Computed values

Q: What does r2SCAN meta-GGA give for FLaO4W (No. 12)?
A: The shear modulus is 17.1 GPa, the tensile modulus is 47.2 GPa, the Poisson's ratio is 0.38, the mass per unit volume is 5.13 g/cm³, the bulk modulus B is 63.9 GPa and the elastic anisotropy (universal index) is 4.8.

Task: estimate the r2SCAN meta-GGA result for intermetallic Rh2PtIn (No. 123).
Answer: shear modulus 80.4 GPa, tensile modulus 215 GPa, Poisson's ratio 0.33, mass per unit volume 13.9 g/cm³, bulk modulus B 216 GPa and elastic anisotropy (universal index) 1.0

Task: estimate the r²SCAN+rVV10 result for antiperovskite InNTm3.
Answer: shear modulus 80 GPa and tensile modulus 192 GPa

Task: estimate the r²SCAN+rVV10 result for BaSbAs2 (C2/m).
Answer: shear modulus 24.5 GPa, tensile modulus 60.7 GPa, Poisson's ratio 0.24, mass per unit volume 5.73 g/cm³, bulk modulus B 38.8 GPa and elastic anisotropy (universal index) 0.34

Q: What does r2SCAN meta-GGA give for VIrGa (P-62m)?
A: The shear modulus is 95.4 GPa, the tensile modulus is 248 GPa, the Poisson's ratio is 0.30, the mass per unit volume is 12.3 g/cm³, the bulk modulus B is 206 GPa and the elastic anisotropy (universal index) is 0.33.

Q: What does r2SCAN meta-GGA give for MnReO5 (P-1)?
A: The shear modulus is 67 GPa and the tensile modulus is 165 GPa.

Q: What does r2SCAN meta-GGA give for intermetallic YSc2Zn9 (No. 166)?
A: The shear modulus is 53.9 GPa, the tensile modulus is 135 GPa, the Poisson's ratio is 0.25, the mass per unit volume is 6.42 g/cm³, the bulk modulus B is 91.8 GPa and the elastic anisotropy (universal index) is 0.04.

Task: estimate the r2SCAN meta-GGA result for intermetallic Cu8Ga (No. 139).
Answer: shear modulus 52.4 GPa, tensile modulus 141 GPa, Poisson's ratio 0.35, mass per unit volume 9.08 g/cm³, bulk modulus B 157 GPa and elastic anisotropy (universal index) 2.1

Q: What does r2SCAN meta-GGA give for C2InNNb4 (No. 187)?
A: The shear modulus is 125 GPa, the tensile modulus is 312 GPa, the Poisson's ratio is 0.25, the mass per unit volume is 8.04 g/cm³, the bulk modulus B is 210 GPa and the elastic anisotropy (universal index) is 0.05.

Task: estimate the r²SCAN+U result for Sr2NiTaO6 (strontium nickel tantalum oxide) (No. 225).
Answer: shear modulus 68.5 GPa, tensile modulus 180 GPa, Poisson's ratio 0.31, mass per unit volume 7.00 g/cm³, bulk modulus B 160 GPa and elastic anisotropy (universal index) 0.97

Q: What does r2SCAN meta-GGA give for intermetallic VWRuPt (No. 47)?
A: The shear modulus is 148 GPa, the tensile modulus is 380 GPa, the Poisson's ratio is 0.29, the mass per unit volume is 15.4 g/cm³, the bulk modulus B is 298 GPa and the elastic anisotropy (universal index) is 0.94.

Q: What does r²SCAN+U give for Ba3NiTa2O9 (barium nickel tantalum oxide) (No. 164)?
A: The shear modulus is 87 GPa and the tensile modulus is 219 GPa.

Q: What does r2SCAN meta-GGA give for intermetallic MnNi2Al3 (No. 123)?
A: The shear modulus is 78.6 GPa, the tensile modulus is 196 GPa, the Poisson's ratio is 0.25, the mass per unit volume is 5.64 g/cm³, the bulk modulus B is 131 GPa and the elastic anisotropy (universal index) is 2.1.

Task: estimate the r2SCAN meta-GGA result for monazite O4PPr.
Answer: shear modulus 60.2 GPa, tensile modulus 155 GPa, Poisson's ratio 0.29, mass per unit volume 5.21 g/cm³, bulk modulus B 121 GPa and elastic anisotropy (universal index) 0.56
When it is measured, the shear modulus is 64 GPa (polycrystal) and the Young's modulus is 164 GPa (polycrystal).

Q: What does r2SCAN meta-GGA give for MnNiAs4 (P2/m)?
A: The shear modulus is 53.8 GPa, the tensile modulus is 132 GPa, the Poisson's ratio is 0.23, the mass per unit volume is 6.65 g/cm³, the bulk modulus B is 74.4 GPa and the elastic anisotropy (universal index) is 2.2.

Task: estimate the r2SCAN meta-GGA result for intermetallic Ni3Zn2Sn2 (No. 160).
Answer: shear modulus 34.0 GPa, tensile modulus 93.8 GPa, Poisson's ratio 0.38, mass per unit volume 8.70 g/cm³, bulk modulus B 131 GPa and elastic anisotropy (universal index) 4.1